First-principles data

| Formula | Space group | Case | Method | V/N [A^3/atom] | lab value |
|---|---|---|---|---|---|
| half-Heusler TiPdSn | F-43m | - | LDA | 18.6 | - |
| hexagonal InN | - | -3% biaxial strain parallel to (0001) | GFN1-xTB (tight binding) | 16.8 | unstrained InN (P63mc): volume = 15.39 Å³/atom (diffraction) |
| zinc blende BrCu | - | - | PBEsol | 21.8 | volume = 23.09 Å³/atom (diffraction) |
| Ge3Si | P-4m2 | +1.5% biaxial strain in the (001) plane | GFN1-xTB (tight binding) | 24.1 | - |